First-principles data

HgGaBS<sub>4</sub> (I-4) by the RPA on the volume (on PBEsol's orbitals) → RPA equilibrium volume 19.06 Å³ per atom
TaSeS (P3m1) by vdW-DF-cx → net magnetization 0.00 μB per atom
antifluorite Li<sub>2</sub>S, +2.4% biaxial strain in the (111) plane by GLLB-SC → directionally averaged hole effective mass (harmonic mean) 0.855 m₀
sodium calcium titanium oxide (NaCa<sub>3</sub>TiO<sub>5</sub>) (C2/m) by r2SCAN → average volume per atom 12.6 Å³ per atom
hafnium vanadium oxide (HfVO<sub>4</sub>) (P2<sub>1</sub>/c), +1.6% uniaxial strain along [010] by MACE-MPA-0 (machine-learned potential) → E<sub>strain</sub> 1.312 meV atom⁻¹, σ<sub>uniaxial</sub> (tensile > 0) 2.306 GPa
cesium telluride (Cs<sub>2</sub>Te<sub>3</sub>) (Cmc2<sub>1</sub>) by r2SCAN+rVV10 → G 8 GPa, Young's modulus 20 GPa
wurtzite AlN, at 4 GPa by PBEsol → lowest optical phonon frequency at Γ (imaginary shown as negative) 235.6 1/cm
NaOH (Cmc21) by PBE → G 15.2 GPa, Young's modulus 39 GPa
wurtzite GaN, +0.8% biaxial strain in the (11-20) plane by PBEsol → average volume per atom 11.5 Å³ per atom; vs expt.: unstrained GaN (P63mc): volume 11.52 Å³/atom (diffraction)
rock-salt HfN (Fm-3m) by PBEsol → average volume per atom 11.3 Å³ per atom; vs expt.: volume 11.53 Å³/atom (diffraction)
AlOCl (Pmmn), two-dimensional crystal, 2 layers by PBE+D3(BJ) → cleaving energy 0.24 J/m^2
lithium palladium bromide (Li<sub>4</sub>PdBr<sub>2</sub>) (R-3m) by HSE06 → computed direct band gap 1.06 eV
MgPH (Ama2) by r2SCAN → density 1.77 g/cm^3, energy relative to competing phases 41 meV atom⁻¹, atomization energy per atom 2.91 eV atom⁻¹
alpha-Mg<sub>3</sub>Bi<sub>2</sub> by PBEsol → average volume per atom 27.5 Å³ per atom
intermetallic LuZrHgGa<sub>2</sub> (Pmc2<sub>1</sub>) by PBE → density 9.84 g/cm^3, energy relative to competing phases 55 meV atom⁻¹, atomization energy per atom 3.64 eV atom⁻¹, DOS at the Fermi level 0.55 per eV per atom
intermetallic RuRhAl<sub>2</sub> (P4/mmm), 1 + 1 superlattice by PBEsol → average volume per atom 13.1 Å³ per atom